Computed values

* beta-GaS, atomically thin sheet, number of layers: 2: PBE+D3(BJ) cleavage energy 0.29 J m⁻²
* Cu2ZnO3 (F222), double counting: fixed, kelvin: 600: PBEsol+DMFT at 600 K with no U on the anions and a fixed double counting magnetic-ion share of the DMFT DOS at the gap edge where that share is smaller (0 if gapless or if a wide band sets the gap) 0.0 %
* Ba2YAgO5 (P4/mmm): DFT-r2SCAN calculated Eg^dir 1.07 eV
* Yb2SnH2 (I4/mmm): DFT-r2SCAN (remark: the magnetic order is undecided) net spin moment 0.08 μ_B/atom
* YBrF (P4/nmm): optB86b-vdW density 5.33 g/cm^3, decomposition energy (negative if stable) 280 meV atom⁻¹, DOS(EF) 0.61 per eV per atom
* NbO (Pm-3m): DFT-PBEsol (remark: without LO-TO splitting) highest optical phonon frequency at Γ 511 cm^-1
* TbZnAsO (P4/nmm): DFT-HSE06 (remark: 4f levels left out) calculated Eg^dir 1.78 eV
* HfRhGe (P-62m): r²SCAN with the coupling to phonons electronic specific heat coefficient γ calculated with r2SCAN 6.90 mJ/(mol K²)
* KCu2VSe4 (Ama2): DFT-HSE06 calculated VBM–CBM gap 1.71 eV
* (211) Sc2Ru surface (I4/mcm): DFT-PBE surface energy per unit area 1.36 J m⁻²
* (010) Ga5As4Sb surface (Cm), 6.1 Å thin film: HSE06@PBE calculated smallest direct gap 1.158 eV
* Ba4P2O (Cmce): DD-r²SCANH with spin-orbit coupling calculated VBM–CBM gap 1.88 eV
* AgMgVO4 (Cmcm): DFT-HSE06 calculated Eg^dir 3.86 eV
* KIrTe2 (R-3m): r²SCAN with spin-orbit coupling VBM spin splitting (r2SCAN) 0.000 meV, Rashba spin-orbit coupling strength at the top of the valence band in r2SCAN 0.00 eV Å, r²SCAN spin-splitting energy ΔE at the CBM 0.000 meV, Rashba parameter at the conduction band minimum (r2SCAN) 0.00 eV Å, valley splitting at the valence band maximum (r2SCAN) 0.000 meV
* GdTiNbN4 (I212121): DFT-r2SCAN density 6.47 g/cm^3, decomposition energy (negative if stable) 84 meV atom⁻¹, cohesive energy (E_coh) 6.34 eV per atom
* Cu2ZnSnSe4 (Pmm2): r²SCAN+rVV10 average volume per atom 22.8 Å³ per atom [measured: Cu2ZnSnSe4 (I-42m): volume = 22.93 Å³/atom (diffraction)]
* Li3Mn4O7 (R3): DFT-r2SCAN net spin moment 0.50 μ_B/atom
* K2RhC2 (P-3m1): r²SCAN+rVV10, from the Fermi surface mean plasma frequency 4.07 eV
* LuMn2Ge2 (I4/mmm): DFT-PBE density 8.74 g/cm^3, decomposition energy (negative if stable) -16 meV atom⁻¹, cohesive energy (E_coh) 4.31 eV per atom, DOS(EF) 0.51 per eV per atom
* Cs2PtF6 (P-3m1): r²SCAN+rVV10 highest zone-centre vibrational wavenumber excluding the longitudinal-optical (LO) shift 583 cm^-1, ν (strongest IR line) 559 cm^-1, fraction of the total IR intensity in the strongest line 57 %, IIR of the most intense line 750 km/mol per formula unit, total integrated infrared absorption intensity per unit volume 8.21 km/mol per Å³ [measured: highest zone-centre phonon = 590.7 cm⁻¹ (low-temperature Raman)]
* Pb2TiTcO6 (Fm-3m): r²SCAN+rVV10 enthalpy of formation -2.07 eV per atom
* CaYSn6 (Fm-3m): DFT-PBEsol ω_log 9.3 meV, clean-limit London penetration depth 38 nm, ξ0 (clean limit) 248 nm, Fermi-surface variation of the superconducting energy gap Δ 28 %, λ⟨ω²⟩ 88 meV²
* ScB2 (Fd-3m): DFT-r2SCAN enthalpy of formation 0.06 eV per atom [measured: ScB2 (P6/mmm): formation enthalpy = -307 kJ/mol (298 K, solute-solvent drop calorimetry)]
* Co3InSnGe (Cmmm): DFT-r2SCAN average volume per atom 16.4 Å³ per atom
* Ge2AsP3 (Pnma): DFT-r2SCAN density 3.63 g/cm^3, cohesive energy (E_coh) 3.47 eV per atom
* MoH2 (I4/mmm), fixed TiH2 cell: DFT-r2SCAN mean density of states in a window of roughly ±0.2 eV centred on EF 0.403 states/eV per atom, ⟨vF⟩ 5.578 10⁵ m/s, modulus of rigidity (Hill average) 92.35 GPa, VRH Young's modulus 242.4 GPa, stiffness matrix element C11 352.8 GPa, stiffness matrix element C12 129.5 GPa
* Tl2SnAs2Se6 (P-3): DFT-r2SCAN effective mass of electrons 0.40 m_0
* KICl (I4/mmm): DFT-r2SCAN enthalpy of formation -1.47 eV per atom
* TlPb2BiO4 (P4mm): DFT-HSE06 calculated VBM–CBM gap 1.70 eV
* SnSi7 (Pm), biaxial ε∥ = -0.75%, (100) plane: PET-OMat-S (machine-learned potential) strain energy Es 1.432 meV atom⁻¹, average in-plane stress (tensile positive) -1.393 GPa
* Ru2IrP2 (P-3m1): DFT-r2SCAN average volume per atom 13.8 Å³ per atom
* zinc-blende AlP (F-43m), under biaxial strain of +1.6% in the (110) plane, other dimensions fixed: GFN1-xTB (tight binding) lowest q = 0 optical phonon frequency ν_opt (minus sign if imaginary) 343.9 cm^-1